Reported measurements

formula	conventional cell volume (lab-measured) [Å³]
KMo3P2O14 (P21/m, Z = 2, diffraction)	541.6
LaAgSO (P4/nmm, Z = 2, single crystal, single-crystal X-ray diffraction)	148.3
As3Pb5ClO12 (P63/m, 42 atoms per cell, diffraction)	669.9
CsUTiTe5 (Pmma, Z = 2, single crystal, 113 K, single-crystal X-ray diffraction)	523.4
LiNH2 (tetragonal, I-4, 32 atoms per cell)	256.5
TlCaBa2Cu2O7 (1122, tetragonal, P4/mmm, 13 atoms per cell, ceramic, 298 K, powder x-ray diffraction)	188.7
Li2AlGe (cubic, F-43m, Z = 4, X-ray diffraction)	233.7
NpPdSn (P-62m, Z = 3, single crystal, single-crystal X-ray diffraction)	199.9